| compound | space group | case | method | computed E_gap [eV] | measured |
|---|---|---|---|---|---|
| Nb11Ge4 | C2/m | no spin | r2SCAN | 0.0 | - |
| monoclinic WSr₂O₅ | C2/c, monoclinic | - | HSE06 | 3.8 | WSr2O5 (Pna21): band gap 4.0 eV (powder, UV-vis diffuse reflectance) |
| β-MnO₂ | - | - | HSE06 | 2.1 | band gap 0.26 eV (β) |
| La3PTe2 | P-3m1 | - | r²SCAN+rVV10 | 0.0 | - |